First-principles data

GGA-PBE run on cesium thallium strontium telluride CsTlSrTe3 (space group #63) finished: atomic volume = 44.7 A^3/atom
GGA-PBEsol run on rock-salt potassium bromide (space group #225), at 6 GPa finished: B0 = 42 GPa [measured: KBr (NaCl structure, Fm-3m) at ambient pressure: bulk modulus = 14.8 GPa (298 K, adiabatic)]
r²SCAN run on intermetallic KPtCu (space group #63) finished: enthalpy of formation = 0.42 eV/atom
GW (G₀W₀@HSE06) run on Ba4PdH2F6 (space group #139) finished: calculated electronic band gap = 2.62 eV
r²SCAN run on Ag2SnSbSe4 (space group #166) finished: magnetic moment = 0.00 Bohr magnetons per atom
GGA-PBE run on intermetallic Li2PdIn (space group #216), -2% uniaxial strain along [111] finished: DOS at the Fermi level = 0.377 states/eV per atom, average Fermi velocity = 8.736 10⁵ m/s, strain energy per atom = 1.988 meV atom⁻¹, applied uniaxial stress (σ > 0 for tension) = -1.956 GPa
r²SCAN run on omega-titanium finished: lowest q = 0 optical phonon frequency ν_opt (minus sign if imaginary) = 154.8 cm⁻¹, ab-plane electron-phonon resistivity at 300 K = 57.99 micro-ohm cm, phonon resistivity ρph parallel to c at T = 300 K = 54.94 micro-ohm cm, e-ph coupling constant = 0.371, 300 K electron mean free path = 3.782 nm [measured: Ti (P63/mmc): resistivity = 45.35 μΩ cm (single crystal, in the basal plane, 273 K), resistivity = 48 μΩ cm (single crystal, along c, 273 K); Ti (hcp, P63/mmc): electron–phonon coupling constant = 0.38]
HSE06 run on LiClO3 (lithium chlorate) (space group #1) finished: calculated min. direct gap = 5.19 eV
HSE06 run on SnSbTe2Cl (space group #160) finished: calculated min. direct gap = 1.22 eV
SevenNet-l3i5 (machine-learned potential) run on sodium mercury fluoride NaHgF2 (space group #166) (remark: doubtful: it relaxed to a cell whose proportions differ from the given one's by over 8%) finished: enthalpy of formation = -1.82 eV/atom
GGA-PBEsol run on (11-20) ordered Mg0.75Zn0.25O surface (space group #166), 4.5 Å film finished: calculated electronic band gap = 0.67 eV
r2SCAN run on CdTe:As (25% MgTe, [As] = 10^17.5 cm⁻³, growth temperature 500 °C, anion share 0.4) finished: base-10 logarithm of the hole concentration per cm³ = 17.10, log10 of the compensating charge density in cm⁻³ = 12.46, dopant supersaturation = -0.151 eV
GGA-PBEsol run on Cu2O (dicopper oxide) (space group #224), (111) surface plane, 9.8 Å film finished: average nearest-neighbour interatomic distance = 1.825 angstrom, distance between the top and bottom atomic planes of the slab = 8.621 angstrom, separation of the closest pair of atoms = 1.802 angstrom
GGA-PBEsol run on Os (space group P63/mmc), -2% uniaxial strain along [11-20] (remark: without LO-TO splitting) finished: ω_max(Γ) = 220 cm⁻¹
r²SCAN run on intermetallic RhCuZn2 (space group #139) finished: magnetic moment = 0.00 Bohr magnetons per atom
GGA-PBEsol run on barium beryllium nitride BaBe2N2 (space group #140), on the lattice of SrBe2N2 finished: calculated minimum vertical band gap = 1.586 eV
r²SCAN run on LuPaO4 (space group P4/mmm) finished: ρ = 10.34 g/cm3, cohesive energy (E_coh) = 7.62 eV/atom
r2SCAN+rVV10 run on TiReO5(CN) (space group #8) finished: enthalpy of formation = -1.46 eV/atom
G₀W₀@r2SCAN run on CdSnSBr2 (space group #63) finished: offset of the lowest direct bandgap above the fundamental bandgap in one-shot GW before excitonic corrections = 0.09 eV
r²SCAN run on Pr4O4Se3 (space group Amm2) finished: maximum thickness-shear mode (TSM) coupling k² = 36.3 %
GGA-PBE run on chalcopyrite AgAlSe2 (space group I-42d) finished: lowest q = 0 optical phonon frequency ν_opt (minus sign if imaginary) = 29.04 cm⁻¹
linear response in PBEsol run on Re2BeSi (space group P4mm) finished: λep = 0.19
r²SCAN run on TlAlO2 (space group Ima2) finished: ρ = 7.31 g/cm3, E_hull (compound itself excluded from the hull) = -9 meV atom⁻¹, cohesive energy (E_coh) = 5.17 eV/atom
GGA-PBEsol run on PtBi2 (platinum dibismuthide) (space group #225) finished: magnetic moment = 0.00 Bohr magnetons per atom
HSE06, of the electrons alone, at long wavelengths run on KBiTi2O6 (space group R3) finished: birefringence δ = 0.245, index of refraction = 2.270
r2SCAN+rVV10 run on Cs2Al2As2O7 (space group #44) finished: atomic volume = 18.5 A^3/atom
r2SCAN+U run on lithium iron oxide Li2FeO3 (space group #15) finished: enthalpy of formation = -1.86 eV/atom
GGA-PBE run on 1H-CaAlSi finished: atomic volume = 22.4 A^3/atom
r2SCAN, for the best-conducting or the mean polarisation run on ZnC2 (zinc carbide) (space group #164), wavelength: 633, thickness: 10 finished: Epl of the lowest plasmon mode (best-conducting or average polarization) = 8.31 eV
r²SCAN run on ordered Hf0.5Zr0.5O2 (space group #7) finished: atomic volume = 11.3 A^3/atom
GGA-PBEsol run on barium aluminum germanide BaAlGe (space group #109) finished: lowest q = 0 optical phonon frequency ν_opt (minus sign if imaginary) = 74.32 cm⁻¹
GGA-PBE run on KO (dipotassium peroxide) (space group #194) finished: atomic volume = 19.0 A^3/atom [measured: KO (Cmce): volume = 19.10 Å³/atom (diffraction)]